According to r2SCAN, BaAgGa<sub>3</sub> (space group I4mm) ([001]–[100] shear strain: +1.12%) has a mean nearest-neighbor separation of 2.832 Å, a distance from gallium to the closest atom in its first coordination shell of 2.669 Å and a longest Ga–X distance (X = first-shell neighbor) of 2.712 Å.

According to r²SCAN+rVV10, Au<sub>3</sub>F<sub>8</sub>(010) (space group P2<sub>1</sub>/c) (F-terminated, with Au beneath) has an Au magnetic moment (topmost sites, within atomic spheres) of 0.01 μB.

At the r2SCAN level, BaMg3Zn2 (space group P6/mmm) shows a hyperbolic spectral bandwidth Δ(ħω) of 0.00 eV and an avg. Im ε<sub>inter</sub> for λ from 800 to 2500 nm of 54.

According to r²SCAN+rVV10, a-SnO<sub>2</sub>-In<sub>2</sub>O<sub>3</sub>-Al<sub>2</sub>O<sub>3</sub>-ZnO (24.5 mol% ZnO, 19 mol% In<sub>2</sub>O<sub>3</sub> and 17 mol% Al<sub>2</sub>O<sub>3</sub>, balance SnO<sub>2</sub>) (remark: a learned potential made the glass) has a density d of 5.81 g cm⁻³.

At the revPBE+D3 level, type-I clathrate Ba<sub>4</sub>Cu<sub>3</sub>Ge<sub>20</sub> shows a lattice parameter along the a axis of 10.632 Å. Experiment gives it a = 10.676 Å (diffraction).

According to HSE06, wolframite-type MgWO<sub>4</sub> (space group P2/c) has a computed largest eigenvalue gap in the neighborhood of the Fermi level of 4.857 eV and a computed E<sub>gap</sub> (HOMO-LUMO) of 4.857 eV. Experimentally, MgWO4 (P2/c) has an optical gap of 4.17 eV (at an unstated temperature, by ultraviolet–visible spectroscopy, on a sample made by solid-state reaction).

At the r²SCAN shifted to the HSE06 gap level, BaSrSiO<sub>4</sub> (space group P2<sub>1</sub>2<sub>1</sub>2<sub>1</sub>) shows an a-axis refractive index at 589 nm of 1.78, a n (E ∥ b, λ = 589 nm) of 1.81 and a real part of the refractive index for E ∥ c at 589 nm of 1.79.

According to HSE06, CsNaMnCl4 (space group P21/m) has a largest unsigned sphere-projected magnetic moment among manganese sites of 4.30 μB.

At the r2SCAN level, CuTa<sub>2</sub>Te<sub>4</sub> (space group Pm) shows a density of states at the Fermi energy including spin-orbit interaction of 0.40 per eV per atom.

At the r2SCAN level, Hf4MoC5 (space group I4/m) shows a bulk modulus B of 265 GPa.

According to HSE06, AgInSnS<sub>4</sub> (space group Imma) has a HSE06 minimum same-k energy spacing from the lowest conduction band to the next near the conduction band minimum (up to 5 eV) of 0.20 eV.

At the r²SCAN+rVV10 level, P21/m TiS3(001) on P-4m2 InGaAs2(100) [zincblende (110)] shows an ideal work of separation of 0.30 J/m^2, a minimum interfacial distance of 3.47 Å and an interfacial dipole of 0.15 eV.

According to r2SCAN, V<sub>2</sub>MoMn (space group Fm-3m) has a mean atoms-in-molecules (AIM) basin volume for V of 11.0 Å3, a mean atoms-in-molecules (AIM) basin volume for Mo of 18.4 Å3 and a mean atoms-in-molecules (AIM) basin volume for Mn of 14.2 Å3.

According to r2SCAN, LaCo<sub>2</sub>Al<sub>10</sub> (space group Cmcm) has a g(E<sub>F</sub>) of 0.32 per eV per atom.

At the r²SCAN+U+rVV10 level, Ba<sub>2</sub>MnBr<sub>6</sub> (space group P2<sub>1</sub>/c) shows a net magnetization of 0.00 μB/atom.

At the r²SCAN+rVV10 level, LaYbSe<sub>3</sub> (space group Cmcm) shows a bare plasma frequency ω<sub>pl</sub> of 0.55 eV, a Fermi velocity v<sub>F</sub> (rms) of 1.23 ×10⁵ m/s, a product of resistivity and mean free path of 272 ×10⁻¹⁶ Ω m², a minimum unscreened plasma frequency of 0.45 eV, a max. plasma freq. of 0.64 eV and a resistivity × MFP along the best axis of 225 ×10⁻¹⁶ Ω m².

According to r2SCAN, Sr2ZnSi (space group P21/m) has an elastic tensor component C<sub>44</sub> of 32.5 GPa, an elastic tensor component C<sub>55</sub> of 22.1 GPa, an elastic tensor component C<sub>66</sub> of 30.3 GPa, an elastic tensor component C<sub>15</sub> of -6.3 GPa, an elastic tensor component C<sub>25</sub> of -1.2 GPa and an elastic tensor component C<sub>35</sub> of 4.9 GPa.

According to r2SCAN, WCr<sub>2</sub>B<sub>4</sub> (space group Immm) has a density of states at the Fermi energy including spin-orbit interaction of 0.29 per eV per atom and a cohesive energy with SOC of 5.97 eV atom⁻¹.

At the PET-OMAD-S (machine-learned potential) level, HfSnO<sub>4</sub> (space group P2<sub>1</sub>/m) (remark: without LO-TO splitting) shows a highest-frequency Γ mode without LO–TO splitting of 681 cm-1.

According to r2SCAN, CaLaY<sub>14</sub> (space group Amm2) has a hull distance of 49 meV per atom, a cohesion energy of 3.93 eV atom⁻¹ and a ρ<sub>calc</sub> of 4.31 g cm⁻³.

At the r2SCAN level, Zr<sub>5</sub>Te<sub>4</sub>(110) (space group I4/m) (Te-terminated, with Zr beneath) shows an out-of-plane displacement of outer tellurium atoms (positive away from the slab centre) of 0.01 Å.

At the r²SCAN+U level, Mg<sub>3</sub>FeSi<sub>2</sub>O<sub>8</sub> (space group Pmc2<sub>1</sub>) (at a temperature of 600 K) shows a 100 × F<sub>cubic</sub>/F<sub>harmonic</sub> at classical thermal displacements of 20, a percentage contribution of four-phonon processes to the scattering of heat-carrying phonons of 10 and a percentage contribution of tunneling to thermal conductivity of 20.

According to r²SCAN+rVV10, Ba<sub>2</sub>Au<sub>4</sub>SnSb<sub>3</sub> (space group P-4m2) has a C<sub>abs</sub>/V of a small sphere in water (400–700 nm) of 17 μm²/μm³ and a C<sub>abs</sub>/V of a small sphere in water (700–1350 nm) of 8.1 μm²/μm³.

At the rev-vdW-DF2 level, Sn2S3Se (space group P-1) (-3.6% biaxial strain in the (001) plane) (remark: doubtful: the gap is so narrow that the bands may be inverted) shows a directionally averaged hole effective mass (harmonic mean) of 0.589 m0.